DFT results

formula	symmetry	theory	V/N [A^3/atom]	experiment
cesium silver bismuth bromide double perovskite	-	DFT (LDA)	33.3	-
Ge₂I₆KRb	P1	DFT (r2SCAN)	42.2	-
potassium zinc antimonide (KZnSb)	P6₃/mmc	PET-OMAD-S (machine-learned potential)	30.4	volume = 31.24 Å³/atom (diffraction)
Ca₇Mg₅O₂₄Te₄	P1	DFT (r2SCAN)	11.5	-
LiRhAl2	Fm-3m	vdW-DF-cx	13.8	volume = 13.35 Å³/atom (diffraction)
calcium gold antimonide (CaAuSb)	P6₃mc	r2SCAN+rVV10	24.4	CaAuSb (P63/mmc): volume = 23.85 Å³/atom (diffraction)
BrCl₃Ge₂Y₄	P3m1	HSEsol	27.5	-
Cd-Mg-Bi compound CdMg₂Bi₂	P-3m1	DFT (PBE)	29.9	-